Calculated properties

Within PET-OMAD-S (machine-learned potential), Si3GeO8 (space group Immm, No. 71) is found to have a mean linear expansion coefficient α at 300 K of 4.720 ppm/°C, a thermodynamic Grüneisen parameter γth at 300 K of 1.220, a heat capacity at constant pressure (300 K) of 181.6 J/(mol K) and a S_298.15 of 118.16 J/(mol K).

Within GGA-PBEsol, W (space group Im-3m, No. 229) is found to have a mean linear expansion coefficient α at 300 K of 4.397 ppm/°C, a thermodynamic Grüneisen parameter γth at 300 K of 1.692, a heat capacity at constant pressure (300 K) of 24.19 J/(mol K) and a S_298.15 of 33.04 J/(mol K). Measurements on W (Im-3m) find a linear thermal expansion coefficient of 4.5 10⁻⁶/K (bcc, wire), a Grüneisen parameter of 1.6, a heat capacity of 23.9 J/(mol K) (298 K) and a standard entropy of 32.64 J/(mol K) (bcc, 298.15 K).

Pt (space group Fm-3m) was studied in PET-OMAD-S (machine-learned potential), where its mean linear expansion coefficient α at 300 K equals 9.466 ppm/°C, its thermodynamic Grüneisen parameter γth at 300 K equals 2.796, its heat capacity at constant pressure (300 K) equals 24.75 J/(mol K) and its S_298.15 equals 40.45 J/(mol K). Measurements on Pt (Fm-3m) find a linear thermal expansion coefficient of 9.2 10⁻⁶/K (annealed), a Grüneisen parameter of 2.54 (fcc), a heat capacity of 25.9 J/(mol K) (298.15 K, evaluated compilation) and a standard entropy of 41.8 J/(mol K) (fcc, 298 K).

Within GGA-PBE, rock-salt CsF (space group Fm-3m) is found to have a mean linear expansion coefficient α at 300 K of 43.60 ppm/°C, a thermodynamic Grüneisen parameter γth at 300 K of 1.928, a heat capacity at constant pressure (300 K) of 52.54 J/(mol K) and a S_298.15 of 96.98 J/(mol K). Experimentally, it has a linear thermal expansion coefficient of 31.7 10⁻⁶/K (B1, 303 to 348 K), a Grüneisen parameter of 1.49 (298.15 K, thermodynamic), a heat capacity of 51.1 J/(mol K) (298 K) and a standard entropy of 92.8 J/(mol K) (298 K).

Within GGA-PBEsol, NbFeSb (space group F-43m) is found to have a mean linear expansion coefficient α at 300 K of 6.549 ppm/°C, a thermodynamic Grüneisen parameter γth at 300 K of 1.624, a heat capacity at constant pressure (300 K) of 69.12 J/(mol K) and a S_298.15 of 83.19 J/(mol K). Experiment gives NbFeSb (F-43m) a linear thermal expansion coefficient of 8 10⁻⁶/K (powder, 300 to 1073 K, high-temperature XRD in He).

Within PET-OMAD-S (machine-learned potential), antiperovskite Sr3NSb (space group Pm-3m) is found to have a mean linear expansion coefficient α at 300 K of 8.220 ppm/°C, a thermodynamic Grüneisen parameter γth at 300 K of 0.827, a heat capacity at constant pressure (300 K) of 118.05 J/(mol K) and a S_298.15 of 196.45 J/(mol K).

Within PET-OMAD-S (machine-learned potential), rock-salt CaSe (space group Fm-3m) (at 1 GPa) is found to have a mean linear expansion coefficient α at 300 K of 15.85 ppm/°C, a thermodynamic Grüneisen parameter γth at 300 K of 1.573, a heat capacity at constant pressure (300 K) of 48.56 J/(mol K) and a S_298.15 of 69.34 J/(mol K). Experiment gives CaSe (B1, Fm-3m) at ambient pressure a heat capacity of 48.1 J/(mol K) (298.15 K). Experiment gives CaSe (Fm-3m) at ambient pressure a standard entropy of 67 J/(mol K) (single crystal, 298 K).

rock-salt NaF (at a pressure of 3 GPa) was studied in GGA-PBEsol, where its mean linear expansion coefficient α at 300 K equals 24.28 ppm/°C, its thermodynamic Grüneisen parameter γth at 300 K equals 1.471, its heat capacity at constant pressure (300 K) equals 45.78 J/(mol K) and its S_298.15 equals 47.68 J/(mol K). Measurements on NaF (Fm-3m) at ambient pressure find a Grüneisen parameter of 1.57 (expansion) and a standard entropy of 51.1 J/(mol K) (298.15 K, evaluated compilation). Measurements on NaF (NaCl type, Fm-3m) at ambient pressure find a linear thermal expansion coefficient of 36 10⁻⁶/K. Measurements on NaF (cubic, Fm-3m) at ambient pressure find a heat capacity of 47.19 J/(mol K) (single crystal).

Within GGA-PBEsol, ZrAl (space group P4/mmm, No. 123) is found to have a mean linear expansion coefficient α at 300 K of 9.226 ppm/°C, a thermodynamic Grüneisen parameter γth at 300 K of 1.478, a heat capacity at constant pressure (300 K) of 47.46 J/(mol K) and a S_298.15 of 58.64 J/(mol K).

zinc-blende GaSb (at a pressure of 4 GPa) was studied in GGA-PBEsol, where its mean linear expansion coefficient α at 300 K equals 3.314 ppm/°C, its thermodynamic Grüneisen parameter γth at 300 K equals 0.479, its heat capacity at constant pressure (300 K) equals 47.24 J/(mol K) and its S_298.15 equals 75.56 J/(mol K). In experiments on GaSb (F-43m) at ambient pressure, the Grüneisen parameter is 0.75 (high-temperature value, thermal expansion), the heat capacity is 11.6 cal/(mol K) (298 K, calorimetry) and the standard entropy is 18.18 cal/(mol K) (298.15 K). In experiments on GaSb (cubic, F-43m) at ambient pressure, the linear thermal expansion coefficient is 6.1 10⁻⁶/K (single crystal, 300 K).

Within GGA-PBEsol, Li (space group Im-3m, No. 229) (at a pressure of 2 GPa) is found to have a mean linear expansion coefficient α at 300 K of 26.41 ppm/°C, a thermodynamic Grüneisen parameter γth at 300 K of 0.761, a heat capacity at constant pressure (300 K) of 22.74 J/(mol K) and a S_298.15 of 25.49 J/(mol K). When Li (Im-3m) at ambient pressure is measured, the Grüneisen parameter is 0.81, the heat capacity is 24.2 J/(mol K) (298 K) and the standard entropy is 29.12 J/(mol K) (298.15 K). When Li (bcc, Im-3m) at ambient pressure is measured, the linear thermal expansion coefficient is 45 10⁻⁶/K (295 K).

Rh (space group Fm-3m, No. 225) was studied in LDA, where its mean linear expansion coefficient α at 300 K equals 7.264 ppm/°C, its thermodynamic Grüneisen parameter γth at 300 K equals 2.295, its heat capacity at constant pressure (300 K) equals 24.57 J/(mol K) and its S_298.15 equals 30.35 J/(mol K). Experimentally, it has a linear thermal expansion coefficient of 8.4 10⁻⁶/K (293 K, selected literature value), a Grüneisen parameter of 2.29 (298 K), a heat capacity of 25.4 J/(mol K) (283 to 373 K, mean over the range) and a standard entropy of 31.5 J/(mol K) (298.15 K, evaluated compilation).

antifluorite Na2S (space group Fm-3m, No. 225) was studied in PET-OMAD-S (machine-learned potential), where its mean linear expansion coefficient α at 300 K equals 32.09 ppm/°C, its thermodynamic Grüneisen parameter γth at 300 K equals 1.606, its heat capacity at constant pressure (300 K) equals 73.98 J/(mol K) and its S_298.15 equals 97.56 J/(mol K). When it is measured, the heat capacity is 82.8 J/(mol K) (298 K) and the standard entropy is 23.4 cal/(mol K) (298 K).

c-BAs was studied in GGA-PBEsol, where its mean linear expansion coefficient α at 300 K equals 3.895 ppm/°C, its thermodynamic Grüneisen parameter γth at 300 K equals 0.789, its heat capacity at constant pressure (300 K) equals 34.36 J/(mol K) and its S_298.15 equals 31.26 J/(mol K). When it is measured, the linear thermal expansion coefficient is 3.85 10⁻⁶/K (zinc blende, 298 K, temperature-dependent X-ray diffraction), the Grüneisen parameter is 0.82 (cubic), the heat capacity is 34.98 J/(mol K) (300 K, handbook value) and the standard entropy is 31.5 J/(mol K) (298 K).

rock-salt YS (space group Fm-3m, No. 225) was studied in PET-OMAD-S (machine-learned potential), where its mean linear expansion coefficient α at 300 K equals 11.72 ppm/°C, its thermodynamic Grüneisen parameter γth at 300 K equals 1.818, its heat capacity at constant pressure (300 K) equals 46.44 J/(mol K) and its S_298.15 equals 58.56 J/(mol K).

Sn5Si3 (space group P-43m) was studied in PET-OMAD-S (machine-learned potential), where its mean linear expansion coefficient α at 300 K equals 2.773 ppm/°C, its thermodynamic Grüneisen parameter γth at 300 K equals 0.325, its heat capacity at constant pressure (300 K) equals 184.16 J/(mol K) and its S_298.15 equals 284.88 J/(mol K).